Simulation summary

formula & space group & case & method & remark & result & measured \\
\hline
Ag$_{2}$Hg$_{7}$P$_{8}$Br$_{6}$ & C2/m & - & r2SCAN & - & density 6.82 g cm⁻³; formation energy ΔE$_{cp}$ relative to the most competing phases -11 meV/atom; cohesive energy 2.24 eV per atom & - \\
Heusler Co$_{2}$FeSi & - & (110)-oriented surface, film 4.0 angstroms in thickness & PBE & - & surface energy σ 1.97 J/m^2 & - \\
TaV$_{2}$N$_{3}$ & P$\bar{6}$m2 & - & PBEsol & - & mean atomic volume 9.2 Å3/atom & - \\
NbMoSiC & P$\bar{6}$m2 & - & r2SCAN & - & DOS within ~0.2 eV of E$_{F}$ 0.392 states/eV per atom; Voigt–Reuss–Hill shear modulus 114.4 GPa; modulus of elasticity (Hill average) 294.7 GPa; C11 331.4 GPa; C12 159.8 GPa; C13 192.9 GPa & - \\
MnMoO4 & I41/a & - & r²SCAN+U & - & maximum local moment m$_{max}$ 4.37 Bohr magnetons; J$_{s}$ 0.00 T; energy of the lowest non-ferromagnetic order relative to the ferromagnetic state -3 meV per magnetic atom & - \\
La$_{2}$Mn$_{2}$Si$_{2}$C & C2/m & transition: Néel & PBE force theorem, Monte Carlo & - & T_N (magnetic force theorem) 413 K & - \\
rutile SnO$_{2}$ & P4$_{2}$/mnm & -3% (001) biaxial strain & PBEsol & - & out-of-plane strain ε$_{⊥}$ for the (001) orientation 2.413 % & - \\
ordered InP$_{0.5}$Sb$_{0.5}$ & R3m & point defect $\mathrm{Se_{Sb}}$, 1/7 substitution & LDA & doubtful: it includes the strain energy of another functional's geometry & substitution energy -0.57 eV & - \\
ordered Sn$_{0.5}$Si$_{0.5}$O$_{2}$ & P2$_{1}$2$_{1}$2 & (010)-oriented surface, film 7.4 angstroms in thickness & WC & - & CBM depth below vacuum 5.29 eV & - \\
RhIrP & P4$_{2}$/mmc & - & r2SCAN & - & density 12.83 g cm⁻³; formation energy ΔE$_{cp}$ relative to the most competing phases -1 meV/atom; cohesive energy 5.98 eV per atom; D(E$_{F}$) 0.27 per eV per atom & - \\
LiSrBi$_{2}$Br & I4/mmm & - & r2SCAN & - & density 6.70 g cm⁻³; formation energy ΔE$_{cp}$ relative to the most competing phases 40 meV/atom; cohesive energy 2.93 eV per atom; D(E$_{F}$) 0.25 per eV per atom & - \\
PtGaAl & P42/mmc & - & r²SCAN, from the optical spectrum & - & free-carrier plasma frequency ω$_{p}$ 8.12 eV & - \\
Na$_{2}$Sb$_{2}$(C$_{2}$O$_{4}$)F$_{6}$ & C2/c & - & r²SCAN+rVV10 & - & E$_{form}$ -2.13 eV per atom & - \\
α-Ta2C & P-3m1 & - & PET-MAD-S 1.6 (machine-learned potential) & without LO-TO splitting & highest Γ-point phonon frequency 608 1/cm & - \\
(SI$_{2}$)(POI$_{3}$) & P1 & - & r²SCAN+D4 & - & E$_{form}$ -0.27 eV per atom & - \\
ordered In$_{0.2}$Al$_{0.8}$Sb & Imm2 & - & vdW-DF-cx & - & calculated energy gap 0.87 eV & - \\
LiF & - & - & r2SCAN & - & mean atomic volume 7.8 Å3/atom & volume 8.17 Å³/atom (diffraction) \\
LiNdS$_{2}$ & Pm & - & r2SCAN & - & mean atomic volume 22.8 Å3/atom & - \\
ordered Bi$_{2}$S$_{0.5}$Se$_{2.5}$ & C2/m & - & r²SCAN+D4 & - & directional harmonic mean hole mass ⟨1/m$_{h}$*⟩⁻¹ 0.149 m0 & - \\
Pb$_{3}$SI$_{3}$Br & P2$_{1}$/m & - & HSE06+D3 & - & mean atomic volume 33.3 Å3/atom & volume 34.20 Å³/atom (293 K, diffraction) \\
Hg$_{3}$S$_{2}$F$_{2}$ & I2$_{1}$3 & - & HSE06+D3 & - & calculated energy gap 3.24 eV & - \\
MgAu$_{2}$Ga & Fm$\bar{3}$m & - & r2SCAN & - & density 11.92 g cm⁻³; formation energy ΔE$_{cp}$ relative to the most competing phases 74 meV/atom; cohesive energy 3.21 eV per atom; D(E$_{F}$) 0.26 per eV per atom & - \\
ordered Ga$_{0.5}$Al$_{0.5}$N & R$\bar{3}$m & +1.6% uniaxial strain parallel to [0001] & PET-MAD-S 1.6 (machine-learned potential) & - & mean atomic volume 8.9 Å3/atom & - \\
KYS2 & R-3m & - & LDA & - & mean atomic volume 24.0 Å3/atom & volume 25.54 Å³/atom (293 K, diffraction) \\
KBF4 & Cmcm & - & a learned potential, on a structure that the potential relaxed and DFT didn't & - & equilibrium volume V$_{0}$ from ML force field relaxation only (no DFT relaxation) 15.28 Å3/atom; MLFF formation energy E$_{form}$ of the MLFF-optimised structure without DFT re-optimisation -3.263 eV per atom; MLIP energy above competing phases (MLIP-relaxed structure, no DFT relaxation) 20 meV/atom & KBF4 (Pnma): volume 13.90 Å³/atom (diffraction), formation enthalpy -1882 kJ/mol, or -3.251 eV/atom (298.15 K, National Bureau of Standards critical evaluation of thermochemical measurements) \\
NdVO$_{4}$ & P6$_{2}$22 & - & r2SCAN & 4f moments left out & net magnetic moment μ 0.00 μ_B/atom & - \\
LuNbNS & P6$_{3}$mc & - & PBE & - & mean atomic volume 14.7 Å3/atom & - \\
LiBeSbF$_{6}$ & P2$_{1}$ & - & r2SCAN & - & net magnetic moment μ 0.00 μ_B/atom & - \\
MgTiRhIr & F$\bar{4}$3m & - & PBEsol & - & mean atomic volume 14.3 Å3/atom & - \\
PbI$_{2}$ & P$\bar{6}$2m & - & DD-r²SCANH with spin-orbit coupling & - & calculated energy gap 1.66 eV & PbI2 (P-3m1): band gap 2.3 eV \\
PbCuF$_{6}$ & P$\bar{1}$ & - & r2SCAN & - & density 5.80 g cm⁻³; formation energy ΔE$_{cp}$ relative to the most competing phases -4 meV/atom; cohesive energy 3.49 eV per atom & - \\
CuTe$_{2}$ & P$\bar{3}$m1 & - & r²SCAN+rVV10 & - & E$_{form}$ -0.01 eV per atom & - \\